DFT results

According to PBEsol, ZrNi2Al (Fm-3m) has a bulk modulus B of 166 GPa.
At the LDA level, B1 CaO (at 12 GPa) shows an elastic tensor component C44 of 80.80 GPa, a polycrystalline Poisson's ratio ν (Hill average) of 0.260, a v_L (polycrystal) of 9.099 km s⁻¹, an aggregate shear-wave velocity V_S of 5.184 km s⁻¹ and a θ_D^el of 747.8 K. In the lab, CaO (Fm-3m) at ambient pressure shows a C44 of 80.6 GPa (298 K, quoted from Dragoo and Spain) and a transverse speed of sound of 4.905 km/s (300 K, isotropic average from elastic moduli). In the lab, CaO (lime, Fm-3m) at ambient pressure shows a Debye temperature of 654 K (from elastic constants). In the lab, CaO (rock salt, Fm-3m) at ambient pressure shows a Poisson's ratio of 0.218 (single crystal, 298 K, Hill average from single-crystal constants, ultrasonic pulse) and a longitudinal speed of sound of 8.118 km/s (298 K, Hill average of single-crystal constants, ultrasonic pulse).
At the HSE06 level, orthorhombic SmMnO₃ (remark: 4f levels left out) shows a calculated E_g (direct) of 2.88 eV.
According to PBEsol, hexagonal CdCuP (#194) (remark: without LO-TO splitting) has a highest phonon wavenumber at q = 0 (without LO–TO splitting) of 306 cm-1.